1. LiNbO3-type TiMgO₃: r²SCAN atomic volume 10.2 Å³ per atom [measured: TiMgO3 (R-3): volume 10.26 Å³/atom (diffraction)]
2. TiRuCN (space group P3m1): GGA-PBEsol wavenumber of the lowest-lying optical phonon at the Brillouin zone centre (negative if imaginary) 87.62 1/cm
3. half-Heusler NiScSb (space group F4̄3m): LDA computed direct gap Eg,dir 1.365 eV
4. B1 CdS: GGA-PBE enthalpy of formation -0.52 eV/atom [measured: CdS (P63mc): formation enthalpy -161.9 kJ/mol (single crystal, 298 K)]
5. wurtzite ZnS (space group P63mc), at 5 GPa: Stillinger-Weber (force field) atomic volume 18.9 Å³ per atom [measured: ZnS (P63mc) at ambient pressure: volume 19.81 Å³/atom (diffraction)]
6. Tl2PdSe2 (space group Pbam): optB86b-vdW ρ_calc 8.72 g/cm³, ΔE vs. competing phases -3 meV/atom
7. hcp Cd, +1.5% biaxial strain in the (10-10) plane: GGA-PBEsol average Fermi velocity 13.02 10⁵ m/s, intraband plasma frequency ωp (isotropic average) 7.990 eV, orientationally averaged ρλ figure of merit 11.59 10⁻¹⁶ Ω m², average in-plane stress (tensile positive) 1.645 GPa
8. NbTiC₂(112̄0) surface (space group R3̄m), 4.6 Å film: MACE-MPA-0 (machine-learned potential) surface energy 3.12 J/m²
9. W₃ZrN₄ (space group Pm3̄m): PW91 (remark: without LO-TO splitting) highest Γ-point phonon frequency 492 1/cm
10. cubic Laves phase W₂Zr: PET-OMAD-S (machine-learned potential) shear modulus (VRH average) 72.58 GPa, isotropic Young's modulus in the Voigt–Reuss–Hill (VRH) scheme 195.1 GPa, C11 292.1 GPa, C12 167.2 GPa, C44 80.25 GPa, Poisson's ratio (Voigt–Reuss–Hill average) 0.344
11. Sn in Al11Ga36In1N48: VASP (PBEsol, Makov-Payne) ε(+/−) depth -0.745 eV, effective Hubbard U of the defect 1.56 eV
12. NpRh2Si2 (space group I4/mmm): GGA-PBE atomic volume 16.5 Å³ per atom
13. hexagonal close-packed Li, -3% uniaxial strain along [0001]: GGA-PBEsol ρ_calc 0.577 g/cm³ [measured: unstrained Li (hcp, P63/mmc): density 0.544 g/cm³ (78 K, X-ray diffraction)]
14. AgF₃ (space group P2₁2₁2₁): r²SCAN+rVV10 atomic volume 13.5 Å³ per atom
15. GaPO₄ (space group C222₁): r²SCAN modulus of rigidity (G) 25 GPa, Young's modulus 52 GPa
16. Be₂BaP₂ (space group I4/mmm): r²SCAN+rVV10 ρ_calc 4.03 g/cm³, cohesive energy 4.30 eV/atom
17. BaRh3O6 (space group C2/m): r²SCAN+rVV10 (remark: the magnetic order is undecided) largest site-resolved magnetic moment 0.18 Bohr magnetons, volume magnetization μ0M 0.08 T, magnitude of the spin polarisation of the Fermi-level density of states 63 %, FM stabilisation energy against the most favourable competing order 0.0 meV per magnetic atom
18. YRbSe₂ (space group R3̄m): r²SCAN atomic volume 30.7 Å³ per atom
19. LiNaTe (space group F4̄3m): r²SCAN+rVV10 net spin moment 0.00 μB per atom
20. α-CrSr₂O₄: r²SCAN+U+rVV10 ρ_calc 5.35 g/cm³, ΔE vs. competing phases -16 meV/atom
21. Cu₃ReHf₄ (space group Im3̄m): GGA-PBE enthalpy of formation -0.19 eV/atom
22. MgBa₂Cl₆ (space group Fm3̄m), temperature: 600, doping: 21: r²SCAN's bands with HSE06's correction to the gap (with spin-orbit coupling) computed band gap with SOC (negative for band overlap) 5.50 eV
23. WMoGe (space group I-4m2): GGA-PBEsol atomic volume 16.6 Å³ per atom
24. WTaN₂(112̄0) surface (space group P3m1), 6.1 Å film: LDA surface EA 3.98 eV